DFT results

With a thermal average over PBEsol's bands (fitted to HSE06's, with spin-orbit coupling), we obtain for ordered In₁.₅Al₀.₅O₃ (R3) (carriers: holes) a conductivity effective mass of holes from the HSE06 band structure of 2.623 m₀.
With r2SCAN+rVV10 with HSE06 band edges, we obtain for Cd vacancy in MgCdSn2As4 (I-4) (in the growth that favours it most) (remark: further charges may be stable) a formation energy for E_F in the middle of the band gap of 1.94 eV.
Experiment gives VTaO5 (Pnma) a volume of 16.19 Å³/atom (diffraction). Calculations on VTaO₅ (P4/n) with PET-OMAD-S (machine-learned potential) yield an atomic volume of 13.2 Å³/atom.
With HSE06, we obtain for Au2AgCu2Ga2 (C2/m) (remark: doubtful: it includes the strain energy of another functional's geometry) a ΔH_f of -0.11 eV/atom.
Calculations on Al₂Nb₃C (P4₁32) with r2SCAN yield a nearest-neighbour bond length d(Nb–C) of 2.22 angstrom and a first-neighbor distance r(Al–Al) of 2.62 angstrom.
With r2SCAN+rVV10 with HSE06 band edges, we obtain for Cu₂O(111) with a NaScO₂(0001) overlayer a VBO (NaScO₂ − Cu₂O) of 0.783 eV and a CBO (NaScO₂ − Cu₂O) of 4.62 eV.
With r2SCAN, we obtain for the 193Ir Mössbauer spectrum of CrRuIr2 (Pmm2) a ⟨δ⟩ relative to Ir metal of 0.93 mm/s.
Calculations on CaHfB₂O₆ (R3̄) (at 300 K) with r2SCAN yield a cubic-to-harmonic force ratio in percent at classical thermal displacements of 14, a Γ_4ph as a percentage of Γ_total for heat-carrying phonons of 4 and a coherence contribution to lattice thermal conductivity in percent of 4.
Experiment gives MoO3·H2O (P-1) a density of 3.4 g/cm³ (triclinic). With r2SCAN+rVV10, we obtain for MoO3·H2O (P-1) a convex hull distance ΔE_hull of 23 meV/atom, a cohesive energy per atom of 4.79 eV/atom and a mass per unit volume of 3.55 g/cm^3.
Calculations on Li2YLuF8 (I-4) with PBEsol yield a Hill shear modulus of 33.22 GPa, a modulus of elasticity (Hill average) of 88.53 GPa, a highest Γ-point phonon frequency of the simulation cell of 471.8 1/cm, a mixing energy relative to LiYF₄ and LiLuF₄ in the I41/a structure of 0.111 meV/atom, a Poisson's ratio (Voigt–Reuss–Hill average) of 0.332 and a longitudinal sound speed in the polycrystalline material of 5.090 km s⁻¹.
Calculations on Ni₂PtHf (P4/mmm) with PBEsol yield a compression modulus of 220 GPa.
With HSE06, we obtain for C₈H₈Cl₄N₄Zn (Cmcm) a calculated band gap of 4.00 eV.